monoclinic MgFeBr4 [#12] was studied in r2SCAN+U+rVV10 shifted to the HSE06 gap, where its n(0) equals 1.92, its clamped-ion dielectric permittivity ε(∞) equals 3.70, its real refractive index (589 nm) equals 1.97, its birefringence in the long-wavelength limit equals 0.062, its birefringence (λ = 589 nm) equals 0.073 and its Abbe number equals 28. orthorhombic Sr3LaCu2O8 [#38] was studied in r²SCAN, where its elastic modulus c44 equals 67.0 GPa, its elastic modulus c55 equals 66.9 GPa and its elastic modulus c66 equals 82.7 GPa. As substituting for Al in Ta2AlC MAX phase [P63/mmc] (1 in 8) was studied in rVV10 (remark: doubtful: it includes the strain energy of another functional's geometry), where its substitution energy equals 1.20 eV. Within r²SCAN, tetragonal Be2GeSiAs4 [#82] (at 300 K) is found to have a κL along a in a single 100 nm grain of 17 W m⁻¹ K⁻¹, a lattice contribution to the thermal conductivity along b within one grain of size 100 nm of 17 W m⁻¹ K⁻¹ and a κL along c in a single 100 nm grain of 14 W m⁻¹ K⁻¹. rhombohedral RbKSrCr2O8 [#160] was studied in SOGGA, where its volume equals 15.2 Å³ per atom. rhombohedral Sc8OS3 [#166] was studied in r²SCAN, where its volume equals 19.4 Å³ per atom. trigonal Sr3Cu2RhO9 [#164] was studied in r²SCAN, where its enthalpy of formation equals -1.67 eV/atom. Within r2SCAN+rVV10, monoclinic RbMnTiSe3 [#11] is found to have an energy above the convex hull of 37 meV per atom, a cohesion energy of 4.17 eV/atom and a ρ of 4.70 g/cm^3. rhombohedral RbLi2BiCl6 [#148] was studied in PBEsol (remark: without LO-TO splitting), where its top zone-centre optical mode equals 296 cm-1. Within PBE, orthorhombic La3LuSe6 [#58] is found to have a calculated energy gap of 0.47 eV. In experiments on La3LuSe6 (Pnnm), the band gap is 1.26 eV (powder, diffuse reflectance). Within r2SCAN+rVV10, monoclinic CrMo2Se4S2 [#7] is found to have a largest phonon frequency in the Brillouin zone of 410 cm-1, a phonon band centre of 222 cm-1, a Debye temperature from the mean lattice vibrational frequency of 427 K, a largest phonon band gap of 0 cm-1, a vibrational zero-point energy of 41.4 meV per atom and a specific heat at constant volume at 298 K of 0.324 kJ/(kg K). Within r²SCAN, AgOF [P-1] is found to have a max. atomic moment of 0.52 Bohr magnetons, a saturation magnetic polarisation Js of 0.00 T and a magnetic energy difference ΔE = E_other − EFM (lowest-energy other order) of -12 meV per magnetic atom. orthorhombic Sr3Mn2CmO8 [#38] was studied in HSE06, where its calculated energy gap equals 0.00 eV. amorphous Hf61Zr32Y7 oxide was studied in r2SCAN+rVV10 (remark: a learned potential made the glass), where its mass density equals 7.989 g/cm^3, its modulus of elasticity equals 151.937 GPa, its cation coordination number (mean) equals 6.527, its average distance between bonded atoms equals 2.132 Å and its per-atom formation energy equals -3.720 eV/atom. monoclinic Y3IrSi3 [#12] was studied in r²SCAN, where its absorption cross section per particle volume (C_abs/V) for a small sphere immersed in water, 400 to 700 nm equals 13 μm²/μm³ and its absorption cross section per particle volume (C_abs/V) for a small sphere immersed in water, 700 to 1350 nm equals 7.3 μm²/μm³. monoclinic Sr3USc2As6 [#12] was studied in r2SCAN+rVV10, where its dNN(U–As) equals 2.76 Å, its dNN(Sc–As) equals 2.80 Å and its dNN(Sr–As) equals 3.11 Å. Within r2SCAN + SOC, holes in Ni2In-type SrH2 is found to have a Seebeck coefficient (1e+18 cm⁻³ doping, 300 K) of 423 uV/K, a Seebeck coefficient (1e+19 cm⁻³ doping, 300 K) of 229 uV/K and a Seebeck coefficient (1e+20 cm⁻³ doping, 300 K) of 72 uV/K. Within r²SCAN, monoclinic Hf5Sb [#12] is found to have an enthalpy of formation of -0.22 eV/atom. a K2O (110)/Rb2S3 (110) junction, lattice match 2 was studied in r2SCAN+rVV10 with HSE06 band edges, where its valence band offset ΔEv (positive if lower in Rb2S3) equals 0.630 eV and its conduction band offset ΔEc (positive if lower in Rb2S3) equals 1.45 eV. In_{Al} (next to 3 P and 1 Si) in trigonal AlSiP [#156] (1 in 18) was studied in r²SCAN, where its lattice parameter a equals 3.872 Å, its lattice parameter c equals 9.560 Å, its mean dopant-site bond length (CN = 4) equals 2.530 Å and its volumetric strain based on volume per atom equals 0.767 %. Within HSE06, Fe_{i} in 2H-WSe2 [#194] is found to have a (2+/1+) charge transition level above the VBM of 0.05 eV, a (2+/1+) charge transition level below the CBM of 1.47 eV, a (1+/0) charge transition level above the VBM of 1.45 eV and a (1+/0) charge transition level below the CBM of 0.07 eV. monoclinic Ag2ZnGa6 [#12] was studied in r²SCAN, where its hyperbolic window width equals 0.00 eV and its mean ε2 over 800–2500 nm (interband only, no Drude term) equals 88. trigonal Mg3Zn5S6Te2 [#156] was studied in r²SCAN, where its C13 equals 37.27 GPa, its C33 equals 110.1 GPa, its C44 equals 20.60 GPa, its Poisson's ratio (Hill) equals 0.318, its aggregate compressional wave velocity VP equals 4.987 km s⁻¹ and its polycrystalline transverse sound velocity equals 2.578 km s⁻¹. monoclinic C6H5N3 [#14] was studied in r²SCAN, where its net magnetization equals 0.00 μB per atom.